When tetragonal Hf₃Pd (space group P4/mmm) is calculated with r2SCAN, the volume is 19.9 Å³/atom.
We ran r2SCAN on Fe2CuGa (space group I4/mmm) and found that its volume is 12.2 Å³/atom.
We ran r2SCAN on monoclinic O₁₀P₃RbZn₂ (space group C2/c) and found that its volume is 15.4 Å³/atom.
When cubic BiNaSrZn (space group F4̄3m) is calculated with SevenNet-0 (machine-learned potential), the volume is 30.5 Å³/atom.
When TaAuAg (space group P4/nmm) is calculated with PBEsol, the volume is 17.0 Å³/atom.
Experiment gives TlInSe2 (I4/mcm) a volume of 27.90 Å³/atom (diffraction). When tetragonal thallium indium diselenide is calculated with r2SCAN+rVV10, the volume is 27.9 Å³/atom.
Experiment gives unstrained Cu2ZnSnS4 (I-4) a volume of 20.02 Å³/atom (293 K, diffraction). When kesterite CZTS (+2.4% (110) biaxial strain) is calculated with r2SCAN, the volume is 20.4 Å³/atom.
When rhombohedral CdHg₃MgS₅ (space group R3m) is calculated with PBEsol, the volume is 24.6 Å³/atom.